Calculated properties

| formula | symmetry | case | expt. | theory | remark | result |
|---|---|---|---|---|---|---|
| La2AgSbS5 | Cmc21 | - | - | DFT-r2SCAN | - | average electron effective mass 0.53 m_0 |
| Y5Ge4 (yttrium germanide) | Cmce | - | - | DFT-r2SCAN | - | shear elastic modulus 28.6 GPa; Young's modulus 76.1 GPa; Poisson's ratio (μ) 0.33; theoretical density 5.57 g/cm³; inverse volume compressibility 74.8 GPa; elastic anisotropy index Aᵁ 5.3 |
| Ca2ScAlS5 (calcium scandium aluminum sulfide) | Cmc21 | - | - | DFT-HSE06 | - | theoretical bandgap 2.9 eV |
| LiTlHPO3 | C2 | self-trapped hole (STH) | - | r²SCAN+rVV10 | - | E_trap 0.78 eV; Et − Ev 2.13 eV; lattice distortion energy 1.35 eV; migration barrier 0.33 eV |
| Ba2HfO4 (barium hafnium oxide) | I4/mmm | - | - | SevenNet-0 (machine-learned potential) | - | mean atomic volume 17 Å3/atom |
| (100)-oriented BiSb3S6 surface | P21/m | outermost layer Sb, subsurface 2 S, Sb and S | - | r²SCAN+rVV10 | - | isotropic part of the surface stress tensor (positive for tension) 0.6 N/m |
| CsVCl3 | P63/mmc | +0.5% biaxial strain in the (0001) plane | unstrained CsVCl3 (P63/mmc): volume = 27.28 Å³/atom (diffraction) | DFT-r2SCAN | doubtful: the run may have ended in a false, metastable or unconverged electronic or spin state | mean atomic volume 27 Å3/atom |
| SrB5C | P4mm | - | - | DFT-r2SCAN | - | shear elastic modulus 139 GPa; Young's modulus 330 GPa |
| GaN/In0.125Ga0.875N on In0.125Ga0.875N(0001) | - | - | - | HSE06 with spin–orbit coupling | - | conduction band offset ΔEc (positive if lower in the first layer) -0.291 eV; theoretical energy gap of the first layer 3.040 eV; theoretical energy gap of the second layer 2.689 eV |
| Ba-Ca-Mg-Zn compound BaCa2MgZn4 | R-3m | - | - | DFT-r2SCAN | - | mean atomic volume 27 Å3/atom |
| LiGaPaBr6 | P-31c | - | - | r²SCAN+rVV10 | - | magnetization 0.041 T |
| MgCd3Te4 | P3m1 | +2% uniaxial strain along [1-100], other dimensions held | - | DFT-HSE06 | - | minimum optical phonon frequency ω_min at the Γ point (imaginary modes negative) 25.66 cm⁻¹ |
| Co-Pt compound CoPt | R-3m | - | CoPt (L1_0, P4/mmm): saturation magnetisation = 0.99 T (298 K) | DFT-r2SCAN | - | magnetization 0.97 T; spin polarization ratio at the Fermi level -55 % |
| KGeH3 | P21/m | interstitial K | - | DFT-HSE06 | - | (1+/0) level relative to the valence band maximum 2.93 eV; (1+/0) level's depth below the conduction band minimum 0.18 eV |
| Mo-Ni-Pd compound MoNiPd | Pmmn | - | - | DFT-r2SCAN | - | bulk modulus B 244 GPa |
| NdPd2O4 (neodymium palladium oxide) | I41/a | - | - | DFT-r2SCAN | - | ωp 2.27 eV; √⟨v_F²⟩ 1.83 ×10⁵ m/s; bulk resistivity × electron mean free path 24.1 ×10⁻¹⁶ Ω m²; ωp,min 0.53 eV; Drude plasma energy (maximum over directions) 2.75 eV; ρλ product along the best axis 16.8 ×10⁻¹⁶ Ω m² |
| RbAuThS3 | Cmcm | - | - | r²SCAN+rVV10 | - | ΔE(VB1–VB2) 0.08 eV |
| GeSSe | Cc | - | - | PET-OMat-S (machine-learned potential) | - | mean atomic volume 28 Å3/atom |
| Zr-Ti-Mo compound ZrTi2Mo | P4/mmm | - | - | DFT-HSE06 | - | theoretical bandgap 0.0 eV |
| Y-Ni-Al compound YNi3Al2 | P6/mmm | - | - | DFT-r2SCAN | - | Bader volume averaged over Y sites 15.2 Å3; Bader volume averaged over Ni sites 19.2 Å3; Bader volume averaged over Al sites 7.6 Å3 |
| PtSnWS6 (platinum tin tungsten sulfide) | C2 | - | - | PBE0 | - | theoretical bandgap 1.2 eV |
| Ge/GaAs0.8125Sb0.1875 on Ge(110) | - | - | - | HSE06 with spin–orbit coupling | - | valence band offset ΔEv (positive if lower in the second layer) 0.268 eV; theoretical energy gap of the first layer 0.716 eV; theoretical energy gap of the second layer 1.043 eV |
| ZrSe2 (zirconium selenide) | I4/m | - | - | r²SCAN+rVV10 | - | EFG Vzz (Zr) -2.80 ×10²¹ V/m²; Zr quadrupolar asymmetry parameter ηQ 0.99; Zr quadrupolar coupling constant CQ (absolute value) 11.9 MHz; highest ν_NQR(Zr) 3.16 MHz |
| R3m MoS2(0001)/I4/mmm Sr3Ti2O7(001) interface | - | - | - | r²SCAN+rVV10 | - | ideal work of separation 0.44 J/m^2; d_min (film–substrate) 3.21 Å; interface dipole potential step ΔV 0.83 eV |